Computed values

- SrCN2 in I4/mcm, tetragonal: HSEsol net magnetic moment 0.00 μB per atom
- Sr2Mg2In in Immm, wavelength: 350, thickness: 10: PBEsol, for the best-conducting or the mean polarisation (remark: above a zero of ε1 at 0.56 eV that is too damped to count) energy of the lowest plasmon for the best-conducting or the mean polarisation 9.36 eV
- Cs2LiAgPo2 in P-4m2, tetragonal: r²SCAN+rVV10 calculated band gap 1.12 eV
- Zr2Fe3Be in P6_3/mmc, hexagonal, double counting: fixed, kelvin: 600: PBEsol+DMFT at 600 K with a fixed double counting magnetic ions' share of the states at the poorer edge of the gap by DMFT, taken as 0 if there is no gap or a wide band sets it 0.0 %
- Y3FeO6 in Cmc2_1, orthorhombic: DFT (PBE) formation energy -3.00 eV per atom
- CeAuGe in P6_3mc, hexagonal: r2SCAN meta-GGA volume 23.0 Å³ per atom [experimental value: volume 22.79 Å³/atom (diffraction)]
- AlGaSb2 in P-4m2: DFT (PBE) volume 30.3 Å³ per atom
- LiAuGe in P6_3/mmc, hexagonal: DFT-LDA formation energy -0.40 eV per atom
- RhMg in Pm-3m, cubic, fixed RhAl cell: DFT (PBEsol) mean distance to the nearest neighbour 2.574 Å, mean distance from the Mg site to its 8 nearest neighbours 2.574 Å
- PdTe2 in P-3m1, -3% uniaxial strain along [11-20]: DFT (PBEsol) resistivity at 300 K 17.2 μΩ cm [experimental value: unstrained PdTe2 (P-3m1): resistivity 23 μΩ cm (single crystal, 295 K, electrical transport)]
- ScPd2Ge in Fm-3m, cubic: r2SCAN meta-GGA density 8.58 g/cm³, energy above competing phases 92 meV/atom, cohesive energy 4.81 eV/atom, states at Fermi level 0.43 per eV per atom
- HfSiC2 in R3m, rhombohedral: PET-OMat-S (machine-learned potential) (remark: without LO-TO splitting) highest zone-center phonon frequency 762 cm⁻¹
- Na2CaSiO4 in Pc, monoclinic: DFT (PBEsol) net magnetic moment 0.00 μB per atom
- Zn5S3Te2 in C2, monoclinic, +3% strain applied along the [010] axis: r2SCAN meta-GGA calculated smallest direct gap 2.044 eV
- CsHgScS3 in P2_1/m, monoclinic: r²SCAN+rVV10 volume 28.1 Å³ per atom
- baddeleyite-type HfO2, neutral lithium interstitial, 24-atom host supercell: DFT (PBE) largest shift of a host atom 0.207 Å